Computed values

With DFT-r2SCAN, we obtain for Cu2Al3 [P-3m1] a volume of 14.6 Å³/atom.
With GFN1-xTB (tight binding), we obtain for 2H-Ge (under 3 GPa) a volume of 23.4 Å³/atom. In the lab, Ge (Fd-3m) at ambient pressure shows a volume of 22.63 Å³/atom (diffraction).
Calculations on OsRhGeP7 [P1, #1] with DFT-r2SCAN yield a volume of 16.0 Å³/atom.
With DFT-PBEsol, we obtain for Pd2Cd3 [P-3m1, #164] a volume of 19.2 Å³/atom.
Calculations on LaRhBi [Pnma, #62] with DFT-r2SCAN yield a volume of 24.7 Å³/atom.
Calculations on SmRhBi [Pnma, #62] with DFT-PBE yield a volume of 23.6 Å³/atom.
Calculations on Nd2FeAlO6 [P21/m, #11] with r²SCAN+U yield a volume of 11.3 Å³/atom.
Calculations on AgLi [I41/amd, #141] with MACE-MPA-0 (machine-learned potential) yield a volume of 16.8 Å³/atom. In experiments on AgLi (Pm-3m), the volume is 15.90 Å³/atom (diffraction).
With PET-OMat-S (machine-learned potential), we obtain for Hf3Si3N8 [C2] a volume of 11.9 Å³/atom.
Calculations on CoSi2 [I41/acd, #142] with DFT-r2SCAN yield a volume of 12.2 Å³/atom. As measured, CoSi2 (Fm-3m) has a volume of 12.87 Å³/atom (diffraction).
Calculations on Hf(CN2)2 [Pbcn, #60] with DFT-r2SCAN yield a volume of 16.1 Å³/atom.
Calculations on MoGe [P-6m2, #187] with DFT-r2SCAN yield a volume of 15.8 Å³/atom.
Calculations on SrNiPd4As3 [Cmcm, #63] with DFT-r2SCAN yield a volume of 17.7 Å³/atom.
With r²SCAN+rVV10, we obtain for Ni2Ta7C4S6 [R-3m, #166] a volume of 14.1 Å³/atom.
Calculations on Ni2Si [I4/mmm, #139] with DFT-r2SCAN yield a volume of 12.1 Å³/atom. Measurements on Ni2Si (P63/mmc) find a volume of 10.51 Å³/atom (diffraction).
Calculations on CoNiAs [P4/nmm, #129] (NSP calculation) with DFT-r2SCAN yield a volume of 11.9 Å³/atom.